{"compound": "Hf2Fe3Si", "space_group": "P63/mmc", "method": "DFT-r2SCAN", "largest local moment [Bohr magnetons]": 2.08, "magnetization [T]": 0.61, "absolute DOS spin polarization at EF [%]": 14, "magnetic energy difference ΔE = E_other − EFM (lowest-energy other order) [meV per magnetic atom]": 10}
{"compound": "Y4RuTe3", "space_group": "Cmmm", "method": "r²SCAN+rVV10", "density of states at the Fermi level with spin-orbit coupling [per eV per atom]": 0.62}
{"compound": "K3Ba2F8", "space_group": "Cmmm", "method": "DFT-r2SCAN", "magnetic moment [μB/atom]": 0.08}
{"compound": "EuMgNi2Ge2", "space_group": "P-3m1", "method": "DFT-r2SCAN", "occupation n_4s per Ge atom": 1.5, "band center ε_4s − EF of occupied Ge states [eV]": -8.99, "occupation n_4p per Ge atom": 3.3, "band center ε_4p − EF of occupied Ge states [eV]": -3.13}
{"compound": "Sr2SeTe", "space_group": "R-3m", "method": "WC", "calculated band gap [eV]": 1.72}
{"compound": "ScMg2In4", "space_group": "Cmmm", "method": "DFT-r2SCAN", "plasma energy [eV]": 4.73, "RMS Fermi velocity [×10⁵ m/s]": 7.30, "interconnect figure of merit ρλ [×10⁻¹⁶ Ω m²]": 17.0, "lowest Drude plasma frequency [eV]": 4.20, "highest plasma frequency ωp in any direction [eV]": 5.05, "ρλ product along the best axis [×10⁻¹⁶ Ω m²]": 14.8}
{"compound": "beta-PbO", "system": "[010] axis strained uniaxially by -1%", "experiment": "unstrained PbO (P4/nmm): smallest direct gap 2.84 eV (300 K, optical absorption)", "method": "DFT-HSE06", "calculated min. direct gap [eV]": 3.211, "median energy of optical excitations [eV]": 6.167}
{"compound": "Al4ZrGeS10", "space_group": "Amm2", "method": "DFT-r2SCAN", "mh* (harmonic average over directions) [m_0]": 0.561}
{"compound": "Zn2Sn2As3P", "space_group": "C2", "method": "r²SCAN+rVV10 and r²SCAN", "remark": "signs depend on the cell's orientation", "piezoelectric stress coefficient e14 [C/m2]": -0.02, "piezoelectric stress coefficient e16 [C/m2]": 0.04, "piezoelectric stress coefficient e21 [C/m2]": 0.07, "piezoelectric stress coefficient e22 [C/m2]": 0.02, "piezoelectric stress coefficient e23 [C/m2]": 0.01, "piezoelectric stress coefficient e25 [C/m2]": -0.04}
{"compound": "RhNi4Al5", "space_group": "P4/mmm", "method": "DFT-PBEsol", "E_form [eV atom⁻¹]": -0.75}
{"compound": "K2SrMnCl6", "space_group": "P21/c", "method": "r²SCAN+U+rVV10", "E_form [eV atom⁻¹]": -2.24}
{"compound": "Ca5CuIn4", "space_group": "P4/mmm", "method": "DFT-r2SCAN", "occupation n_3d per Cu atom": 9.9, "band center ε_3d − EF of occupied Cu states [eV]": -2.51, "occupation n_5s per In atom": 1.6, "band center ε_5s − EF of occupied In states [eV]": -5.31, "occupation n_5p per In atom": 2.8, "band center ε_5p − EF of occupied In states [eV]": -1.61}
{"compound": "tetragonal KN3", "method": "r²SCAN shifted to the HSE06 gap", "photon energy at which the direct absorption coefficient reaches 1 μm⁻¹ [eV]": 5.88, "calculated absorption edge offset above Eg [eV]": 0.35, "photon energy at which the direct absorption coefficient reaches 10 μm⁻¹ [eV]": 6.03, "α_dir(589 nm) [per μm]": 0.00, "theoretical maximum power conversion efficiency of a 0.5 μm thick solar cell from direct absorption [%]": 0.0}
{"compound": "MgB2GeN4", "space_group": "I-42m", "method": "SG4", "bulk modulus [GPa]": 250}
{"compound": "AmICl", "space_group": "Pnma", "method": "r²SCAN+rVV10", "iodine electric field gradient (Vzz) [×10²¹ V/m²]": -8.14, "I quadrupolar asymmetry parameter ηQ": 0.06, "absolute value of eQV_zz/h at the iodine nucleus [MHz]": 135, "highest ν_NQR(I) [MHz]": 40.6, "chlorine electric field gradient (Vzz) [×10²¹ V/m²]": 1.89, "Cl quadrupolar asymmetry parameter ηQ": 0.30}
{"compound": "Sc2SbTe(11-20) surface", "space_group": "R3m", "system": "8.1-Å-thick slab", "method": "HSEsol", "remark": "doubtful: it includes the strain energy of another functional's geometry", "specific surface energy [J/m2]": 0.89}
{"compound": "Ta3NbV8", "space_group": "P3m1", "method": "DFT-r2SCAN", "remark": "metallic, and in good metals electrons carry most of the heat", "Pugh ratio (K/G)": 3.80, "longitudinal acoustic velocity [km/s]": 5.38, "transverse sound velocity [km/s]": 2.38, "average sound velocity [km/s]": 2.68, "Debye characteristic temperature [K]": 324, "κL,min [W m⁻¹ K⁻¹]": 0.93}
{"compound": "WMoTe4", "space_group": "Amm2", "method": "DFT (LDA)", "electron effective mass [m_0]": 0.46}
{"compound": "Ga substituting for Si at the type-B NiSi2(111)/Si(111) interface", "system": "impurity sheet density 1.95×10¹⁴ cm⁻²", "method": "DFT-r2SCAN", "remark": "an idealized interface; this method failed its lab check", "ΦBn [eV]": 0.73, "SBH for holes [eV]": 0.05}
{"compound": "Ba8IrAgAu2", "space_group": "P2/m", "method": "DFT-r2SCAN", "elastic tensor component C44 [GPa]": 9.3, "elastic tensor component C55 [GPa]": 11.7, "elastic tensor component C66 [GPa]": 8.3, "elastic tensor component C15 [GPa]": 0.3, "elastic tensor component C25 [GPa]": -0.3}
{"compound": "Co4PtAl5", "space_group": "P4/mmm", "system": "applied [110]–[001] shear of +1.12%", "method": "TASK", "mean density of states in a window of roughly ±0.2 eV centred on EF [states/eV per atom]": 0.270}
{"compound": "ZnSiAsP", "space_group": "I212121", "system": "at a temperature of 300 K", "method": "DFT-r2SCAN", "single-grain lattice thermal conductivity κl (a axis, 100 nm grain) [W m⁻¹ K⁻¹]": 6.7, "lattice thermal conductivity along the b axis within a single 100 nm grain [W m⁻¹ K⁻¹]": 6.6, "lattice thermal conductivity along the c axis within a single 100 nm grain [W m⁻¹ K⁻¹]": 5.4}
{"compound": "GdMnGe2O7", "space_group": "Cmme", "system": "at 300 K", "method": "r²SCAN+U", "lattice thermal conductivity κL in the a direction [W m⁻¹ K⁻¹]": 6.3, "phonon thermal conductivity along b [W m⁻¹ K⁻¹]": 6.4, "LTC along the c-axis [W m⁻¹ K⁻¹]": 8.7}
{"compound": "In4BPSb4", "space_group": "R3m", "method": "optB86b-vdW", "remark": "doubtful: it includes the strain energy of another functional's geometry", "E_form [eV atom⁻¹]": 0.18}